Simulation summary

antifluorite dimagnesium stannide (Mg2Sn) in Fm-3m (temperature: 600) was studied in self-consistent phonons (a learned potential corrected by r²SCAN, on DFT's structure as the potential relaxed it when warm), where its vibrational entropy at 600 K by SCPH in a potential corrected to r2SCAN equals 151.5 J/(mol K), its temperature from which it is stable by SCPH in a potential corrected to r2SCAN equals 0.0 K and its anharmonicity σ, without zero-point motion, at 600 K by SCPH in a potential corrected to r2SCAN equals 0.32.
Within GGA-PBEsol, CdMgTe2 in P3m1 is found to have an entropy at 298.15 K of 173.84 J/(mol K).
Li7P5 in I-42m was studied in PBEsol, harmonic, at constant volume, where its harmonic heat capacity at 298 K by PBEsol equals 248 J/(mol K).
In the lab, PbTe (Fm-3m) shows a linear thermal expansion coefficient of 20 10⁻⁶/K (rock-salt, 300 K), a Grüneisen parameter of 2.03 (rocksalt, X-ray diffraction), a heat capacity of 50.5 J/(mol K) (298 K) and a standard entropy of 110 J/(mol K) (298 K). rock-salt PbTe in Fm-3m was studied in GGA-PBEsol, where its mean linear thermal expansion coefficient at 300 K equals 18.20 10⁻⁶/K, its mean Grüneisen parameter at 300 K equals 1.999, its heat capacity at constant pressure at 300 K equals 50.98 J/(mol K) and its entropy at 298.15 K equals 108.56 J/(mol K).
Within GGA-PBEsol, Heusler InCu2Zr is found to have a lowest optical phonon at the zone centre (negative if imaginary) of 135.3 cm⁻¹, a mean linear thermal expansion coefficient at 300 K of 12.20 10⁻⁶/K, a mean Grüneisen parameter at 300 K of 1.932, a heat capacity at constant pressure at 300 K of 98.76 J/(mol K) and an entropy at 298.15 K of 149.56 J/(mol K).
In the lab, CaSi (Cmcm) shows a heat capacity of 46.42 J/(mol K) (orthorhombic, 298.15 K) and a standard entropy of 45.2 J/(mol K) (orthorhombic, 298 K). CrB-type calcium monosilicide (CaSi) in Cmcm was studied in GGA-PBEsol, where its lowest optical phonon at the zone centre (negative if imaginary) equals 151.1 cm⁻¹, its mean linear thermal expansion coefficient at 300 K equals 12.77 10⁻⁶/K, its mean Grüneisen parameter at 300 K equals 1.303, its heat capacity at constant pressure at 300 K equals 46.92 J/(mol K) and its entropy at 298.15 K equals 56.14 J/(mol K).
Within PBEsol, quasi-harmonic to first order, at constant pressure, Li4B3N3Se2 in R32 is found to have a heat capacity at constant pressure at 300 K by PBEsol of 198 J/(mol K).
In experiments on BaWO4 (I41/a), the linear thermal expansion coefficient is 23 10⁻⁶/K (single crystal, along c, 298.15 to 573.15 K), the heat capacity is 133.8 J/(mol K) (298 K) and the standard entropy is 154.1 J/(mol K) (298 K). Within PET-OMAD-S (machine-learned potential), scheelite-type barium tungsten oxide (BaWO4) in I4_1/a is found to have a mean linear thermal expansion coefficient at 300 K of 12.32 10⁻⁶/K, a mean Grüneisen parameter at 300 K of 1.121, a heat capacity at constant pressure at 300 K of 118.74 J/(mol K) and an entropy at 298.15 K of 158.04 J/(mol K).
In experiments on YPO4 (I41/amd), the linear thermal expansion coefficient is 5.7 10⁻⁶/K (zircon, 298 to 1273 K, dilatometer), the linear thermal expansion coefficient is 5.4 10⁻⁶/K (xenotime, high-temperature XRD), the linear thermal expansion coefficient is 6 10⁻⁶/K (zircon, along c, 293 to 1293 K, high-temperature XRD), the heat capacity is 99.24 J/(mol K) (298.15 K, experimental value quoted from Gavrichev et al. 2010) and the standard entropy is 93.84 J/(mol K) (298.15 K, experimental value quoted from Gavrichev et al. 2010). tetragonal yttrium(III) phosphate (YPO4) was studied in PET-OMAD-S (machine-learned potential), where its mean linear thermal expansion coefficient at 300 K equals 4.645 10⁻⁶/K, its thermal expansion coefficient across the c axis at 300 K equals 4.215 10⁻⁶/K, its thermal expansion coefficient along the c axis at 300 K equals 5.506 10⁻⁶/K, its mean Grüneisen parameter at 300 K equals 0.822, its heat capacity at constant pressure at 300 K equals 101.22 J/(mol K) and its entropy at 298.15 K equals 94.68 J/(mol K).
Within a learned potential, quasi-harmonic to first order, at constant pressure, on a structure that the potential relaxed and DFT didn't, NbGe2 in P6222 is found to have a heat capacity at constant pressure at 300 K by a learned potential of 71.1 J/(mol K).
Nb5Si3C in P63/mcm was studied in PBEsol, quasi-harmonic to first order, at constant pressure, with the electrons' part, if any, where its heat capacity at constant pressure at 300 K by PBEsol equals 195.3 J/(mol K).
In experiments on AgCl (Fm-3m), the linear thermal expansion coefficient is 30 10⁻⁶/K (cubic), the Grüneisen parameter is 2.081 (rock salt, 293 K), the heat capacity is 50.8 J/(mol K) (298.15 K, evaluated compilation) and the standard entropy is 22.97 cal/(mol K) (298 K, low-temperature calorimetry). NaCl-type silver monochloride (AgCl) was studied in GGA-PBEsol, where its mean linear thermal expansion coefficient at 300 K equals 26.59 10⁻⁶/K, its mean Grüneisen parameter at 300 K equals 2.279, its heat capacity at constant pressure at 300 K equals 51.34 J/(mol K) and its entropy at 298.15 K equals 94.86 J/(mol K).
BeGaReO6 in P21 was studied in a learned potential, harmonic, on a structure that the potential relaxed and DFT didn't, where its ratio of the lowest phonon gap's upper edge to its lower (1 if there is no gap) by a learned potential equals 1.06, its zero-point energy by a learned potential equals 83.6 meV per atom and its vibrational entropy at 298 K by a learned potential equals 173.7 J/(mol K).
Experimentally, ZnSe (F-43m) has a linear thermal expansion coefficient of 7.8 10⁻⁶/K (300 K, handbook value) and a linear thermal expansion coefficient of 7.7 10⁻⁶/K. Experimentally, ZnSe (sphalerite, F-43m) has a heat capacity of 49 J/(mol K). Experimentally, ZnSe (zincblende, F-43m) has a Grüneisen parameter of 0 (low-temperature limit, from thermal expansion). Within GGA-PBEsol, wurtzite zinc monoselenide (ZnSe) is found to have a lowest optical phonon at the zone centre (negative if imaginary) of 53.26 cm⁻¹, a mean linear thermal expansion coefficient at 300 K of 7.178 10⁻⁶/K, a thermal expansion coefficient across the c axis at 300 K of 7.373 10⁻⁶/K, a thermal expansion coefficient along the c axis at 300 K of 6.788 10⁻⁶/K, a mean Grüneisen parameter at 300 K of 0.798 and a heat capacity at constant pressure at 300 K of 47.54 J/(mol K).
ZnCdSe2 in Cm was studied in PET-OMAD-S (machine-learned potential), where its mean linear thermal expansion coefficient at 300 K equals 6.559 10⁻⁶/K, its mean Grüneisen parameter at 300 K equals 0.692, its heat capacity at constant pressure at 300 K equals 96.00 J/(mol K) and its entropy at 298.15 K equals 160.96 J/(mol K).
Pd3AgMg4Sb4 in P-43m was studied in PET-OMAD-S (machine-learned potential), where its mean linear thermal expansion coefficient at 300 K equals 14.40 10⁻⁶/K, its mean Grüneisen parameter at 300 K equals 1.785, its heat capacity at constant pressure at 300 K equals 292.1 J/(mol K) and its entropy at 298.15 K equals 437.6 J/(mol K).
When AlN (P63mc) at ambient pressure is measured, the linear thermal expansion coefficient is 3.04 10⁻⁶/K (in the basal plane, at 300 K) and the heat capacity is 30 J/(mol K) (298 K). When AlN (hexagonal, P63mc) at ambient pressure is measured, the linear thermal expansion coefficient is 4.2 10⁻⁶/K and the linear thermal expansion coefficient is 4.2 10⁻⁶/K (along c). AlN (aluminium nitride) (5 GPa) was studied in PET-OMAD-S (machine-learned potential), where its lowest optical phonon at the zone centre (negative if imaginary) equals 225.1 cm⁻¹, its mean linear thermal expansion coefficient at 300 K equals 2.828 10⁻⁶/K, its thermal expansion coefficient across the c axis at 300 K equals 4.001 10⁻⁶/K, its thermal expansion coefficient along the c axis at 300 K equals 0.483 10⁻⁶/K, its mean Grüneisen parameter at 300 K equals 0.753 and its heat capacity at constant pressure at 300 K equals 30.08 J/(mol K).
Cd3SnS4 in P4/mmm was studied in PET-OMAD-S (machine-learned potential), where its lowest optical phonon at the zone centre (negative if imaginary) equals 41.95 cm⁻¹, its mean linear thermal expansion coefficient at 300 K equals 18.31 10⁻⁶/K, its thermal expansion coefficient across the c axis at 300 K equals 18.63 10⁻⁶/K, its thermal expansion coefficient along the c axis at 300 K equals 17.67 10⁻⁶/K, its mean Grüneisen parameter at 300 K equals 2.043 and its heat capacity at constant pressure at 300 K equals 197.84 J/(mol K).
Within PET-MAD, harmonic (on a structure that the potential relaxed and DFT didn't), Pd2Ir3Th3 in Cmcm is found to have a ratio of the lowest phonon gap's upper edge to its lower (1 if there is no gap) by a learned potential of 1, a zero-point energy by a learned potential of 18.6 meV per atom, a vibrational entropy at 298 K by a learned potential of 361.6 J/(mol K) and a harmonic heat capacity at 298 K by a learned potential of 195.2 J/(mol K).
PtLa2BaO5 in P4/mbm (element: Ba) was studied in PBEsol, harmonic, at constant volume, where its harmonic heat capacity at 298 K by PBEsol equals 191.7 J/(mol K).
MgAgSb (magnesium silver antimonide) in I-4c2 (temperature: 600) was studied in PET-OMAD, anharmonic (SCPH), on a structure that the potential relaxed and DFT didn't, where its vibrational entropy at 600 K by SCPH in a learned potential equals 174.6 J/(mol K), its temperature from which it is stable by SCPH in a learned potential equals 0.0 K and its anharmonicity σ, without zero-point motion, at 600 K by SCPH in a learned potential equals 0.45.
Experiment gives MgCO3 (R-3c) a linear thermal expansion coefficient of 11 10⁻⁶/K (calcite), a Grüneisen parameter of 1.4 (magnesite, macroscopic thermodynamic value), a heat capacity of 75.5 J/(mol K) (298.15 K, evaluated table of thermochemical data) and a standard entropy of 65.7 J/(mol K) (magnesite, 298.15 K). Within GGA-PBEsol, magnesite (magnesium carbonate) (MgCO3) is found to have a lowest optical phonon at the zone centre (negative if imaginary) of 213.5 cm⁻¹, a mean linear thermal expansion coefficient at 300 K of 10.87 10⁻⁶/K, a mean Grüneisen parameter at 300 K of 1.321, a heat capacity at constant pressure at 300 K of 76.50 J/(mol K) and an entropy at 298.15 K of 65.45 J/(mol K).
cubic antiperovskite K3IO was studied in GGA-PBEsol, where its lowest optical phonon at the zone centre (negative if imaginary) equals 67.59 cm⁻¹, its mean linear thermal expansion coefficient at 300 K equals 30.66 10⁻⁶/K, its mean Grüneisen parameter at 300 K equals 1.429, its heat capacity at constant pressure at 300 K equals 124.75 J/(mol K) and its entropy at 298.15 K equals 215.70 J/(mol K).
Within PET-MAD, harmonic (on a structure that the potential relaxed and DFT didn't), anti-NiAs-type MoH (element: Mo) is found to have a ratio of the lowest phonon gap's upper edge to its lower (1 if there is no gap) by a learned potential of 3.59, a zero-point energy by a learned potential of 87.4 meV per atom, a vibrational entropy at 298 K by a learned potential of 38.8 J/(mol K), a harmonic heat capacity at 298 K by a learned potential of 32.2 J/(mol K), a mean frequency of Mo's vibrations by a learned potential of 144 cm⁻¹ and a root-mean-square displacement of Mo along one axis at 298 K by a learned potential of 0.073 Å.
Experiment gives CsI (Pm-3m) a Grüneisen parameter of 2 (298.15 K, thermodynamic) and a heat capacity of 51.9 J/(mol K) (298 K). Experiment gives CsI (cubic, Pm-3m) a linear thermal expansion coefficient of 50 10⁻⁶/K (single crystal) and a standard entropy of 123 J/(mol K). CsI (caesium iodide) in Fm-3m was studied in GGA-PBEsol, where its mean linear thermal expansion coefficient at 300 K equals 40.51 10⁻⁶/K, its mean Grüneisen parameter at 300 K equals 1.656, its heat capacity at constant pressure at 300 K equals 52.64 J/(mol K) and its entropy at 298.15 K equals 126.18 J/(mol K).
Within self-consistent phonons (a learned potential corrected by r²SCAN+rVV10, on DFT's structure as the potential relaxed it when warm), PdNa2As2 in Cmcm (temperature: 600) is found to have a lowest static frequency in the superlattice at 600 K by SCPH in a potential corrected to r2SCAN of 17 cm⁻¹, a static frequency of the softest mode that doubles the cell at 600 K by SCPH in a potential corrected to r2SCAN of 17 cm⁻¹, a static frequency of the lowest optical mode at Γ at 600 K by SCPH in a potential corrected to r2SCAN of 35 cm⁻¹, an anharmonicity σ at 600 K by SCPH in a potential corrected to r2SCAN+rVV10 of 0.40, a vibrational free energy at 600 K by SCPH in a potential corrected to r2SCAN of -196.4 meV per atom and a vibrational entropy at 600 K by SCPH in a potential corrected to r2SCAN of 281.5 J/(mol K).
Within GGA-PBEsol, InGaPAs in R3m is found to have an entropy at 298.15 K of 129.92 J/(mol K).
Within PBEsol, harmonic, CsTaB2O6 in Pmn21 is found to have a ratio of the lowest phonon gap's upper edge to its lower (1 if there is no gap) by PBEsol of 1.31, a zero-point energy by PBEsol of 91.4 meV per atom and a vibrational entropy at 298 K by PBEsol of 212 J/(mol K).
Within r²SCAN+U, harmonic, at constant volume, BiMn2O6 in P-31m is found to have a harmonic heat capacity at 298 K by r2SCAN+U of 166.5 J/(mol K).
Within PBEsol, harmonic, CuDyTl2Te3 in R3m (element: Cu) is found to have a ratio of the lowest phonon gap's upper edge to its lower (1 if there is no gap) by PBEsol of 1.09, a zero-point energy by PBEsol of 15.5 meV per atom, a vibrational entropy at 298 K by PBEsol of 364.7 J/(mol K), a harmonic heat capacity at 298 K by PBEsol of 171.5 J/(mol K), a mean frequency of Cu's vibrations by PBEsol of 121 cm⁻¹ and a root-mean-square displacement of Cu along one axis at 298 K by PBEsol of 0.152 Å.
Ga4MgNa in P-6m2 was studied in PBEsol, harmonic, where its ratio of the lowest phonon gap's upper edge to its lower (1 if there is no gap) by PBEsol equals 1, its zero-point energy by PBEsol equals 26.9 meV per atom and its vibrational entropy at 298 K by PBEsol equals 222.6 J/(mol K).
NaZnPO4 (sodium zinc orthophosphate) in Cmcm was studied in a learned potential, harmonic, at constant volume, on a structure that the potential relaxed and DFT didn't, where its harmonic heat capacity at 298 K by a learned potential equals 120.4 J/(mol K).